{"formula": "La2ZnTi3O10", "sg": "I-4m2", "xc": "DFT (r2SCAN)", "static relative permittivity": 81.9}
{"formula": "SrO3", "sg": "Aea2", "xc": "DFT (r2SCAN)", "static relative permittivity": 8.9}
{"formula": "Sr4FeSbO8", "sg": "Cmmm", "xc": "r2SCAN+U and HSE06", "remark": "has imaginary modes", "static relative permittivity": 21.2}
{"formula": "BaCdP2O7", "sg": "P-1", "xc": "DFT (r2SCAN)", "static relative permittivity": 9.7}
{"formula": "Bi12CoO20", "sg": "I23", "xc": "r2SCAN+U and HSE06", "static relative permittivity": 45.7}
{"formula": "GaVF6", "sg": "R-3", "xc": "r2SCAN+U and HSE06", "static relative permittivity": 6.1}
{"formula": "LaCoPoO6", "sg": "P312", "case": "(0001) biaxial strain, ε = +1.5%", "xc": "DFT (PBEsol)", "remark": "doubtful", "static relative permittivity": 19.9}
{"formula": "Ho2CuGe4O12", "sg": "P-1", "xc": "r2SCAN and HSE06", "static relative permittivity": 8.2}
{"formula": "B2Al2P3As", "sg": "P3m1", "xc": "DFT (PBEsol)", "remark": "doubtful", "static relative permittivity": 11.2}
{"formula": "BaAgP", "sg": "P6_3/mmc", "xc": "r2SCAN and r2SCAN+rVV10", "static relative permittivity": 21.0}
{"formula": "MnIn2Se2S2", "sg": "C2", "xc": "r2SCAN+rVV10 and PBEsol+U", "static relative permittivity": 10.0}
{"formula": "MgGa4O7", "sg": "C2/c", "case": "at 1.5 GPa", "xc": "DFT (r2SCAN)", "static relative permittivity": 14.5}
{"formula": "Zn2FeH6", "sg": "Fm-3m", "xc": "DFT (PBEsol)", "static relative permittivity": 89.3}
{"formula": "ThRu4P12", "sg": "Im-3", "xc": "DFT (r2SCAN)", "static relative permittivity": 37.4}
{"formula": "GaAlSb2", "sg": "R3m", "xc": "r2SCAN and r2SCAN+rVV10", "static relative permittivity": 13.7}
{"formula": "Li3Zn2SbO6", "sg": "C2/m", "xc": "DFT (r2SCAN)", "static relative permittivity": 19.0}
{"formula": "CsRb2MgBr5", "sg": "Immm", "case": "(100) biaxial strain, ε = -0.75%", "xc": "r2SCAN+D3(BJ)", "static relative permittivity": 6.0}
{"formula": "Na3MoO4F", "sg": "Pnma", "xc": "DFT (r2SCAN)", "static relative permittivity": 5.7}
{"formula": "LiGdF4", "sg": "I41/a", "xc": "DFT (PBEsol)", "static relative permittivity": 8.7}
{"formula": "zircon-type HfSiO4", "case": "(001) biaxial strain, ε_∥ = +3%, ε_⊥ = 0", "xc": "DFT (PBEsol)", "static relative permittivity": 13.6, "observed": "unstrained HfSiO4 (I41/amd): static permittivity = 9.71 (powder, LCR meter at 1 MHz)"}
{"formula": "MgZnGeSe4", "sg": "I-4", "case": "fixed ZnCdGeSe4 cell", "xc": "DFT (r2SCAN)", "static relative permittivity": 8.4}
{"formula": "BeGa2Te3Se", "sg": "P1", "xc": "DFT (PBEsol)", "remark": "doubtful", "static relative permittivity": 12.8}
{"formula": "Ba2Sb2O7", "sg": "C2/m", "xc": "DFT (PBEsol)", "static relative permittivity": 20.1}
{"formula": "B5P2AsBiSb", "sg": "P1", "xc": "DFT (PBEsol)", "static relative permittivity": 12.3}
{"formula": "GaAl3N4", "sg": "P-43m", "xc": "DFT (r2SCAN)", "static relative permittivity": 8.4}
{"formula": "K4IrO4", "sg": "C2/m", "xc": "r2SCAN and HSE06", "static relative permittivity": 7.2}
{"formula": "Li3NbO4", "sg": "Pmn2_1", "xc": "DFT (PBEsol)", "static relative permittivity": 6.8, "observed": "Li3NbO4 (I-43m): static permittivity = 15.8 (ceramic, at microwave frequency, sintered at 930 C for 2 h)"}
{"formula": "AgZn2AlS4", "sg": "I-42m", "xc": "r2SCAN+D3(BJ)", "static relative permittivity": 8.1}
{"formula": "CsIrTe2", "sg": "R-3m", "xc": "DFT (r2SCAN)", "static relative permittivity": 13.2}
{"formula": "NaHSe", "sg": "P2_1/m", "xc": "DFT (PBEsol)", "static relative permittivity": 8.6}
{"formula": "monoclinic Lu2O3", "sg": "C2/m", "xc": "DFT (r2SCAN)", "static relative permittivity": 19.9, "observed": "Lu2O3 (Ia-3): static permittivity = 12.5 (polycrystal, 298 K)"}
{"formula": "Sr2GeSiN4", "sg": "I-4", "xc": "DFT (PBEsol)", "static relative permittivity": 14.8}